Laboratory data

| compound | unit cell volume [Å³], experimental |
|---|---|
| UO2 (Fm-3m, 12 atoms per cell, 298 K) | 163.7 |
| YbC6 (P63/mmc, 14 atoms per cell, powder) | 147.8 |